{"compound": "Bi₃La₁₉Sr₅S₂₉", "space_group": "P1", "method": "r²SCAN", "heat of formation [eV atom⁻¹]": -2.34}
{"compound": "spinel V₂MnO₄", "method": "r²SCAN+U", "isotropic shear modulus [GPa]": 59.2, "aggregate Young's modulus [GPa]": 160, "polycrystalline Poisson's ratio ν": 0.348}
{"compound": "FeSi₄As₄", "space_group": "P1", "system": "N(As), Wyckoff position 1a (0.76, 0.66, 0.57)", "method": "r²SCAN with HSE06 band edges", "remark": "further charges may be stable", "(0/-2) CTL above the VBM [eV]": 1.55, "(0/-2) CTL below the CBM [eV]": 0.20}
{"compound": "CdF2·H2O", "space_group": "Cmc21", "method": "r²SCAN+rVV10", "nearest-neighbour bond length d(O–H) [angstrom]": 0.99, "nearest-neighbour bond length d(H–F) [angstrom]": 1.65, "nearest-neighbour bond length d(Cd–O) [angstrom]": 2.28}
{"compound": "Au₄Sr₅Ba₂", "space_group": "C2/m", "method": "r²SCAN", "heat of formation [eV atom⁻¹]": -0.60}
{"compound": "ZnCo₄", "space_group": "I4/m", "system": "external pressure of 4 GPa", "method": "r²SCAN", "lowest zone-center optical phonon frequency (negative if imaginary) [1/cm]": 195.7}
{"compound": "Co₂Nd₂SiC", "space_group": "Immm", "method": "r²SCAN", "mean local plus induced spin moment per Co atom [Bohr magnetons]": 0.70}
{"compound": "CaCuAs", "space_group": "P4/nmm", "method": "HSE06, on r²SCAN's cells", "dE_g/dP (HSE06) [meV per GPa]": -29.6, "dE_g/d(ln V) (HSE06) [eV]": 2.10}
{"compound": "Mo₃Y₂O₁₂", "space_group": "Pba2", "system": "Oᵢ", "method": "r²SCAN with HSE06 band edges", "(+2/+1) CTL above the VBM [eV]": 0.51, "(+2/+1) CTL below the CBM [eV]": 4.52, "(+1/0) CTL above the VBM [eV]": 1.54, "(+1/0) CTL below the CBM [eV]": 3.50, "(0/-2) CTL above the VBM [eV]": 2.98, "(0/-2) CTL below the CBM [eV]": 2.05}
{"compound": "Sc4C2P", "space_group": "Cmcm", "method": "r²SCAN", "Sc 3d PDOS per atom integrated over occupied states": 1.7, "C 2p PDOS per atom integrated over occupied states": 3.5, "mean energy of the filled carbon 2p states measured from the Fermi level [eV]": -2.05, "P 3p PDOS per atom integrated over occupied states": 4.1, "mean energy of the filled phosphorus 3p states measured from the Fermi level [eV]": -3.28}
{"compound": "Zn₂MgO₃", "space_group": "P3m1", "system": "+3% biaxial strain parallel to (0001)", "method": "CAM-B3LYP", "calculated band-gap energy [eV]": 6.00, "lab value": "Zn2MgO3 (alloy, P63mc): band gap 3.99 eV (film, optical transmission)"}
{"compound": "Sn₆V₆Sc", "space_group": "P6/mmm", "method": "r²SCAN", "calculated band-gap energy [eV]": 0.00, "lab value": "band gap 0 eV (metallic, no gap)"}